{"compound": "Sc4AgZn5", "space_group": "P4/mmm", "method": "DFT (r2SCAN)", "shear modulus [GPa]": 49.6, "Young's modulus [GPa]": 125, "Poisson ratio": 0.26, "density [g/cm³]": 5.73, "hydrostatic bulk modulus [GPa]": 85.8, "universal anisotropy index": 1.1}
{"compound": "C16H16CoN2O4", "space_group": "P-1", "method": "r²SCAN+rVV10", "shear modulus [GPa]": 9.9, "Young's modulus [GPa]": 26.0, "Poisson ratio": 0.31, "density [g/cm³]": 1.72, "hydrostatic bulk modulus [GPa]": 17.7, "universal anisotropy index": 11}
{"compound": "B2 UAs", "method": "DFT (r2SCAN)", "shear modulus [GPa]": 38.5, "Young's modulus [GPa]": 103, "Poisson ratio": 0.33, "density [g/cm³]": 11.7, "hydrostatic bulk modulus [GPa]": 103, "universal anisotropy index": 1.1, "lab value": "bulk modulus 121.6 GPa (8-coordinate, high-pressure phase); UAs (face-centred cubic, Fm-3m): density 10.77 g/cm³"}
{"compound": "C10H6N2S2", "space_group": "C2/c", "method": "r²SCAN+rVV10", "shear modulus [GPa]": 6.2, "Young's modulus [GPa]": 16.1, "Poisson ratio": 0.31, "density [g/cm³]": 1.68, "hydrostatic bulk modulus [GPa]": 13.3, "universal anisotropy index": 4.2}
{"compound": "B20 RuGe", "method": "DFT-PBEsol", "shear modulus [GPa]": 90, "Young's modulus [GPa]": 234}
{"compound": "La6Bi2Sb3Se", "space_group": "C2/m", "method": "r²SCAN+rVV10", "shear modulus [GPa]": 33.5, "Young's modulus [GPa]": 84.3, "Poisson ratio": 0.26, "density [g/cm³]": 6.86, "hydrostatic bulk modulus [GPa]": 58.3, "universal anisotropy index": 1.6}
{"compound": "CrV3S6", "space_group": "P-1", "method": "DFT (r2SCAN)", "shear modulus [GPa]": 56.1, "Young's modulus [GPa]": 132, "Poisson ratio": 0.18, "density [g/cm³]": 3.88, "hydrostatic bulk modulus [GPa]": 68.9, "universal anisotropy index": 0.18}
{"compound": "wurtzite AlN", "method": "DFT (r2SCAN)", "shear modulus [GPa]": 133, "Young's modulus [GPa]": 329, "lab value": "shear modulus 130 GPa (polycrystal, ultrasonic), Young's modulus 308 GPa (298 K)"}